formula	space group	system	experiment	theory	remark	result
anti-La2O3-type Mg3Sb2	-	geometry: r2SCAN-rVV10	-	G₀W₀@r2SCAN	-	calculated direct gap Eg^dir 2.14 eV
In4SnSb2Se	No. 121	-	-	HSE06 hybrid DFT	-	calculated direct gap Eg^dir 0.20 eV
Gd5Lu3O12	No. 24	-	-	HSE06 hybrid DFT	-	calculated direct gap Eg^dir 5.04 eV
Bi4O4Se3	No. 8	-	-	r2SCAN+rVV10	-	calculated direct gap Eg^dir 1.19 eV
Ba2BeAs2	No. 72	-	-	r2SCAN+rVV10	-	calculated direct gap Eg^dir 0.79 eV
ScPoI	No. 59	-	-	r2SCAN+rVV10	-	calculated direct gap Eg^dir 0.64 eV; calculated E_gap with SO coupling 0.13 eV
Ba2Nb2O7	C2/m	-	-	HSE06 hybrid DFT	-	calculated direct gap Eg^dir 5.83 eV; calculated E_gap with SO coupling 5.81 eV
Rb2USi4O12	P-1	-	-	r2SCAN meta-GGA	-	calculated direct gap Eg^dir 2.87 eV; calculated E_gap with SO coupling 2.58 eV
Pa(SeO3)2F	C2/c	-	-	HSE06 hybrid DFT	-	calculated direct gap Eg^dir 4.41 eV; calculated E_gap with SO coupling 4.20 eV; calculated smallest same-k valence-to-conduction gap with SOC 4.25 eV
CsLuSnS4	No. 2	-	-	HSEsol	-	calculated direct gap Eg^dir 2.61 eV; calculated E_gap with SO coupling 2.43 eV; mass density 4.47 g/cm^3; energy relative to competing phases -14 meV per atom
C9H16O	P31	-	-	HSE06 hybrid DFT	-	calculated direct gap Eg^dir 7.17 eV; calculated E_gap with SO coupling 7.15 eV
RbAuTe	No. 51	-	-	HSE06 hybrid DFT	-	calculated direct gap Eg^dir 1.52 eV; calculated E_gap with SO coupling 1.40 eV; calculated smallest same-k valence-to-conduction gap with SOC 1.40 eV
Ga3Se2S	C2/m	-	-	r2SCAN+rVV10	-	calculated direct gap Eg^dir 2.18 eV
C18H14ClNO4	No. 2	-	-	HSE06 hybrid DFT	-	calculated direct gap Eg^dir 4.21 eV; calculated E_gap with SO coupling 4.21 eV
Rb3Pr3P4S16	No. 2	-	-	HSE06 hybrid DFT	4f levels left out	calculated direct gap Eg^dir 3.29 eV
C22H8F14N2O4	No. 2	-	-	r2SCAN+rVV10	-	calculated direct gap Eg^dir 2.33 eV
PbCu2(TeO3)2Cl2	No. 4	-	-	r2SCAN meta-GGA	-	calculated direct gap Eg^dir 1.43 eV; calculated E_gap with SO coupling 1.38 eV
TeO3	No. 12	-	TeO3 (VF3-type rhombohedral (phase I, beta-TeO3), R-3c): band gap 3.25 eV (powder)	GW (G₀W₀@r2SCAN)	-	calculated direct gap Eg^dir 4.95 eV; QP weight at the VBM 0.77; spectral weight of the quasiparticle peak at the CBM 0.82; calculated E_gap with SO coupling 4.77 eV; calculated smallest same-k valence-to-conduction gap with SOC 4.95 eV
ZnGa2SeS3	No. 1	-	-	HSE06 hybrid DFT	-	calculated direct gap Eg^dir 3.16 eV; calculated E_gap with SO coupling 3.13 eV
RbAgHfTe3	No. 11	-	-	r2SCANh	-	calculated direct gap Eg^dir 0.97 eV; calculated E_gap with SO coupling 0.80 eV; mass density 6.34 g/cm^3; energy relative to competing phases -7 meV per atom
BaGd2NiO5	No. 71	-	-	HSE06 hybrid DFT	-	calculated direct gap Eg^dir 3.79 eV
Li3FeO2F2	No. 13	-	-	HSE06 hybrid DFT	-	calculated direct gap Eg^dir 3.64 eV
ZnAl2SnAs4	No. 31	-	-	HSE06 hybrid DFT	-	calculated direct gap Eg^dir 1.59 eV; calculated E_gap with SO coupling 1.38 eV
Li2TiTeO6	No. 34	-	band gap 3.67 eV	HSE06 hybrid DFT	-	calculated direct gap Eg^dir 4.23 eV